DFT results

compound & space group & system & functional & remark & result & lab value \\
\hline
film of cubic C(110) on cubic ZnSe$_{2}$(110) & - & - & r2SCAN+rVV10 with HSE06 band edges & - & valence band offset (C relative to ZnSe$_{2}$) -1.13 eV; conduction band offset (C relative to ZnSe$_{2}$) 2.52 eV & - \\
Ca5Au2 & C2/c & - & DFT (r2SCAN) & - & theoretical energy band gap 0.00 eV & - \\
Ni-Pd compound Ni$_{3}$Pd & I4/mmm, tetragonal & - & vdW-DF-C09 & - & magnetization M 0.56 μ_B/atom & Ni0.75Pd0.25 (alloy, Fm-3m): saturation moment per atom = 0.59 μB \\
K-Na-Au compound KNa$_{6}$Au$_{4}$ & P-6m2, hexagonal & - & DFT (r2SCAN) & - & K 3p orbital occupancy per atom 6.0; centroid of the occupied K 3p PDOS (E$_{F}$ = 0) -15.80 eV; Au 5d orbital occupancy per atom 9.9; centroid of the occupied Au 5d PDOS (E$_{F}$ = 0) -4.17 eV & - \\
magnesium vanadium boride (MgVB$_{4}$) & P6/mmm, hexagonal & - & DFT (r2SCAN) & - & V/N 8.7 Å3/atom & - \\
vanadium manganese phosphide (VMn$_{3}$P$_{4}$) & Pm, monoclinic & - & DFT (r2SCAN) & - & principal component of the electric field gradient at the vanadium site -2.97 ×10²¹ V/m²; V-site field-gradient asymmetry parameter 0.86; absolute value of eQV_zz/h at the vanadium nucleus 3.74 MHz; V NQR frequency ν$_{NQR}$ (highest line) 0.737 MHz & - \\
ordered K1.5Rb0.5LiBi & Pm & - & DFT-PBEsol & - & E$_{f}$ -0.42 eV atom⁻¹ & - \\
Mg2TeS & R3m & holes & HSE06 + spin-orbit coupling & - & peak thermoelectric power factor per relaxation time at 300 K 7.0 ×10¹⁰ W/(m K² s); peak thermoelectric power factor per relaxation time at 600 K 13 ×10¹⁰ W/(m K² s); peak thermoelectric power factor per relaxation time at 900 K 18 ×10¹⁰ W/(m K² s) & - \\
Rb2Cu2ZrSe4 & C2/m & - & r2SCAN+rVV10 & - & real part of the dielectric constant at a wavelength of 633 nm 6.1; imaginary permittivity ε″ at 633 nm 7.9 & - \\
strontium gallium arsenide (SrGa$_{2}$As$_{2}$) & P2/m, monoclinic & - & DFT (r2SCAN) & - & dimensionless Fröhlich coupling strength for electrons 0.268; conduction-band polaron binding energy 6.5 meV; polaronic electron mass 0.14 mₑ; valence-band Fröhlich constant 0.428; hole polaron binding energy 10 meV; polaron mass for holes 0.33 mₑ & - \\
beta-lanthanum scandium borate & R32, rhombohedral & absolute temperature 300 K & DFT (r2SCAN) & - & cubic force at classical thermal amplitudes (% of harmonic) 13; Γ$_{4ph}$ as a percentage of Γ$_{total}$ for heat-carrying phonons 26; coherence contribution to lattice thermal conductivity in percent 22 & - \\
Co3Ni2Pd & C2/m & - & DFT (r2SCAN) & - & Co 3d orbital occupancy per atom 7.7; centroid of the occupied Co 3d PDOS (E$_{F}$ = 0) -2.84 eV; Ni 3d orbital occupancy per atom 8.8; centroid of the occupied Ni 3d PDOS (E$_{F}$ = 0) -2.19 eV; Pd 4d orbital occupancy per atom 9.3; centroid of the occupied Pd 4d PDOS (E$_{F}$ = 0) -3.84 eV & - \\
K2BaIrO5 & Immm & - & hybrid DFT (HSE06) & - & theoretical energy band gap 1.93 eV & - \\
ZrSSe on MoSTe & - & - & r2SCAN+rVV10 with HSE06 band edges & unreliable, as it has next to no gap & conduction band offset (ZrSSe relative to MoSTe) -1.19 eV & - \\
Sr-Mn-Sn compound SrMn$_{2}$Sn$_{2}$ & I4/mmm, tetragonal & - & DFT-PBEsol & without LO-TO splitting & maximum zone-center phonon frequency (no LO-TO splitting) 219 1/cm & - \\
yttrium copper oxide (Y$_{2}$Cu$_{2}$O$_{5}$) & Pnma, orthorhombic & - & DFT (r2SCAN) & without LO-TO splitting & maximum zone-center phonon frequency (no LO-TO splitting) 722 1/cm & - \\
Au2HfIn & Fm-3m & - & DFT (r2SCAN) & - & modulus of elasticity in shear 26.1 GPa; modulus of elasticity 74.0 GPa; Poisson's ratio ν 0.42; density ρ 14.9 g/cm³; inverse volume compressibility 145 GPa; A^U 8.2 & - \\
strontium manganese nitride (Sr$_{3}$MnN$_{3}$) & Cmcm, orthorhombic & - & DFT (r2SCAN) & - & magnetization M 0.00 μ_B/atom & - \\
yttrium gallium silicide (YGaSi) & Imma, orthorhombic & - & DFT (r2SCAN) & - & pressure dependence ∂ν$_{i}$/∂P of the highest-frequency vibration 9.6 cm-1/GPa; mode gamma of the highest-energy phonon 1.96; minimum mode Grüneisen parameter for frequencies at or above 50 cm-1 1.21; incompressibility 87 GPa & - \\
MgPtAl4 & Cmcm & - & DFT (r2SCAN) & - & closest Pt–Al contact distance 2.49 Å; d$_{NN}$(Al–Al) 2.70 Å; closest Mg–Pt contact distance 2.79 Å & - \\
ZrTaReMoS8 & Pmm2 & - & TM & - & density of states N(E) averaged over approximately E$_{F}$ ± 0.4 eV 0.374 states/eV per atom & - \\
perovskite calcium zirconium sulfide & Pnma, orthorhombic & absolute temperature 600 K & DFT (r2SCAN) & - & lattice thermal conductivity κ$_{L}$ of an individual 100 nm crystallite along the a axis 1.2 W m-1 K-1; b-axis lattice thermal conductivity of a single 100 nm grain 1.1 W m-1 K-1; phonon thermal conductivity in the c direction inside one 100 nm grain 1.0 W m-1 K-1 & - \\
NiAs-type SnCu & P6$_{3}$/mmc, hexagonal & - & hybrid DFT (HSE06) & - & theoretical energy band gap 0.00 eV & - \\
Mg-Rh-Pt compound Mg$_{4}$RhPt$_{3}$ & I4/mmm, tetragonal & - & DFT (r2SCAN) & - & hyperbolic bandwidth 0.00 eV; mean interband ε″ (800–2500 nm) 40 & - \\